crystal  space group  system  theory  remark  result  observed
tetragonal B₄Y  P4/mbm, tetragonal  at a temperature of 600 K  r2SCAN  metallic, and in good metals electrons carry most of the heat; by r2SCAN, their part is 39 W/(m K) at 300 K; the lattice part leaves out scattering by electrons, so may be too high  κph 17 W/(m K); phonon thermal conductivity of the isotopically pure crystal 18 W/(m K); phonon thermal conductivity κph in grains of size 100 nm 9.4 W/(m K); lattice thermal diffusivity 5.1 mm²/s; constant-volume volumetric heat capacity ρc_v 3.43 MJ/(m³ K); heat-capacity-weighted anharmonic linewidth (% of frequency) 1.1  -
Bi2Al4O9  Pbam  at 600 K  r2SCAN  -  a-axis phonon thermal conductivity κph 3.8 W/(m K); lattice thermal conductivity along [010] 4.4 W/(m K); c-axis lattice thermal conductivity 4.7 W/(m K)  -
Zn2Sn3O8  P63mc  at 300 K  r2SCAN  -  κph 7.9 W/(m K); phonon thermal conductivity of the isotopically pure crystal 8.0 W/(m K); phonon thermal conductivity κph in grains of size 100 nm 4.7 W/(m K); lattice thermal diffusivity 3.0 mm²/s; constant-volume volumetric heat capacity ρc_v 2.63 MJ/(m³ K); heat-capacity-weighted anharmonic linewidth (% of frequency) 1.6  -
LiFeP2O7  P21  at 300 K  r2SCAN+U  -  κph 4.0 W/(m K); phonon thermal conductivity of the isotopically pure crystal 4.0 W/(m K); phonon thermal conductivity κph in grains of size 100 nm 2.7 W/(m K); lattice thermal diffusivity 1.7 mm²/s; constant-volume volumetric heat capacity ρc_v 2.27 MJ/(m³ K); heat-capacity-weighted anharmonic linewidth (% of frequency) 2.0  -
monoclinic Ge₂LaO₇Sc  C2, monoclinic  at a temperature of 600 K  r2SCAN  -  κph 2.0 W/(m K); phonon thermal conductivity of the isotopically pure crystal 2.1 W/(m K); phonon thermal conductivity κph in grains of size 100 nm 1.8 W/(m K); lattice thermal diffusivity 0.74 mm²/s; constant-volume volumetric heat capacity ρc_v 2.76 MJ/(m³ K); heat-capacity-weighted anharmonic linewidth (% of frequency) 5.0  -
monoclinic ClDyH₂O₂  P2₁/m, monoclinic  at a temperature of 300 K  r2SCAN+rVV10  -  κph 4.9 W/(m K); phonon thermal conductivity of the isotopically pure crystal 5.0 W/(m K); phonon thermal conductivity κph in grains of size 100 nm 3.6 W/(m K); lattice thermal diffusivity 2.1 mm²/s; constant-volume volumetric heat capacity ρc_v 2.40 MJ/(m³ K)  -
monoclinic AsS₂  P2₁, monoclinic  at a temperature of 600 K  r2SCAN+rVV10  -  κph 0.89 W/(m K); phonon thermal conductivity of the isotopically pure crystal 0.89 W/(m K); phonon thermal conductivity κph in grains of size 100 nm 0.77 W/(m K); lattice thermal diffusivity 0.50 mm²/s; constant-volume volumetric heat capacity ρc_v 1.77 MJ/(m³ K); heat-capacity-weighted anharmonic linewidth (% of frequency) 4.4  -
monoclinic Ba₁₂FeS₂₀Si₃  Pm, monoclinic  at a temperature of 600 K  r2SCAN+rVV10  -  κph 0.62 W/(m K); phonon thermal conductivity of the isotopically pure crystal 0.62 W/(m K); phonon thermal conductivity κph in grains of size 100 nm 0.54 W/(m K); lattice thermal diffusivity 0.41 mm²/s; constant-volume volumetric heat capacity ρc_v 1.51 MJ/(m³ K); heat-capacity-weighted anharmonic linewidth (% of frequency) 6.6  -
15R-SZn  -  at a temperature of 600 K  r2SCAN  -  a-axis phonon thermal conductivity κph 13 W/(m K); lattice thermal conductivity along [010] 13 W/(m K); c-axis lattice thermal conductivity 13 W/(m K)  -
ReO3F  P2/c  at 300 K  r2SCAN+rVV10  -  κph 1.7 W/(m K); phonon thermal conductivity of the isotopically pure crystal 1.7 W/(m K); phonon thermal conductivity κph in grains of size 100 nm 1.5 W/(m K); lattice thermal diffusivity 0.77 mm²/s; constant-volume volumetric heat capacity ρc_v 2.22 MJ/(m³ K); heat-capacity-weighted anharmonic linewidth (% of frequency) 2.8  -
monoclinic BiGdO₄  P2₁/c, monoclinic  at a temperature of 300 K  r2SCAN  -  a-axis phonon thermal conductivity κph 2.2 W/(m K); lattice thermal conductivity along [010] 3.4 W/(m K); c-axis lattice thermal conductivity 3.7 W/(m K)  -
tetragonal Ba₃S₆Sc₂  I4/mmm, tetragonal  at a temperature of 300 K  r2SCAN+rVV10  -  κph 2.1 W/(m K); phonon thermal conductivity of the isotopically pure crystal 2.1 W/(m K); phonon thermal conductivity κph in grains of size 100 nm 1.7 W/(m K); lattice thermal diffusivity 1.5 mm²/s; constant-volume volumetric heat capacity ρc_v 1.40 MJ/(m³ K); heat-capacity-weighted anharmonic linewidth (% of frequency) 4.2  -
MgRu2O6  P-31m  at 300 K  r2SCAN  -  a-axis phonon thermal conductivity κph 5.5 W/(m K); lattice thermal conductivity along [010] 5.5 W/(m K); c-axis lattice thermal conductivity 3.5 W/(m K)  -
beta-InSe  -  at a temperature of 600 K  r2SCAN+rVV10  -  κph 3.6 W/(m K); phonon thermal conductivity of the isotopically pure crystal 3.6 W/(m K); phonon thermal conductivity κph in grains of size 100 nm 2.3 W/(m K); lattice thermal diffusivity 2.6 mm²/s; constant-volume volumetric heat capacity ρc_v 1.39 MJ/(m³ K); heat-capacity-weighted anharmonic linewidth (% of frequency) 2.3  -
thortveitite-type O₇Si₂Y₂  -  at a temperature of 300 K  r2SCAN  -  κph 8.5 W/(m K); phonon thermal conductivity of the isotopically pure crystal 8.5 W/(m K); phonon thermal conductivity κph in grains of size 100 nm 5.5 W/(m K); lattice thermal diffusivity 3.9 mm²/s; constant-volume volumetric heat capacity ρc_v 2.18 MJ/(m³ K); heat-capacity-weighted anharmonic linewidth (% of frequency) 1.7  thermal conductivity = 6.3 W/(m K) (polycrystal, 295 K, steady-state thermoreflectance)
monoclinic CaLaO₆SbSr  Pc, monoclinic  at a temperature of 300 K  r2SCAN  -  κph 3.3 W/(m K); phonon thermal conductivity of the isotopically pure crystal 3.3 W/(m K); phonon thermal conductivity κph in grains of size 100 nm 2.2 W/(m K); lattice thermal diffusivity 1.4 mm²/s; constant-volume volumetric heat capacity ρc_v 2.37 MJ/(m³ K); heat-capacity-weighted anharmonic linewidth (% of frequency) 2.6  -
scheelite-type KO₄Re  -  at a temperature of 300 K  r2SCAN  -  a-axis phonon thermal conductivity κph 0.91 W/(m K); lattice thermal conductivity along [010] 0.91 W/(m K)  -
PdSeO3  Pnma  at 600 K  r2SCAN  -  a-axis phonon thermal conductivity κph 2.5 W/(m K); lattice thermal conductivity along [010] 5.4 W/(m K); c-axis lattice thermal conductivity 1.5 W/(m K)  -
ReCl3  R-3m  at 300 K  r2SCAN+rVV10  -  κph 0.90 W/(m K); phonon thermal conductivity of the isotopically pure crystal 0.91 W/(m K); phonon thermal conductivity κph in grains of size 100 nm 0.69 W/(m K); lattice thermal diffusivity 0.61 mm²/s; constant-volume volumetric heat capacity ρc_v 1.47 MJ/(m³ K); heat-capacity-weighted anharmonic linewidth (% of frequency) 1.6  -
hexagonal Ba₂Bi₂Mn₂O  P6₃/mmc, hexagonal  at a temperature of 600 K  r2SCAN+rVV10  -  a-axis phonon thermal conductivity κph 1.7 W/(m K); lattice thermal conductivity along [010] 1.7 W/(m K); c-axis lattice thermal conductivity 1.5 W/(m K)  -
orthorhombic AgMnS₄Sn  Imma, orthorhombic  at a temperature of 600 K  r2SCAN  -  a-axis phonon thermal conductivity κph 1.2 W/(m K); lattice thermal conductivity along [010] 1.4 W/(m K); c-axis lattice thermal conductivity 0.98 W/(m K)  -
monoclinic Ag₂Mg₂O₆Te  C2/m, monoclinic  at a temperature of 300 K  r2SCAN  -  a-axis phonon thermal conductivity κph 9.6 W/(m K); lattice thermal conductivity along [010] 9.5 W/(m K); c-axis lattice thermal conductivity 17 W/(m K)  -
monoclinic RhSbSe₄  C2/m, monoclinic  at a temperature of 600 K  r2SCAN+rVV10  -  a-axis phonon thermal conductivity κph 1.2 W/(m K); lattice thermal conductivity along [010] 12 W/(m K); c-axis lattice thermal conductivity 10 W/(m K)  -
defect antifluorite CoLi₆O₄  -  at a temperature of 300 K  r2SCAN+U  -  a-axis phonon thermal conductivity κph 5.5 W/(m K); lattice thermal conductivity along [010] 5.5 W/(m K); c-axis lattice thermal conductivity 6.3 W/(m K)  -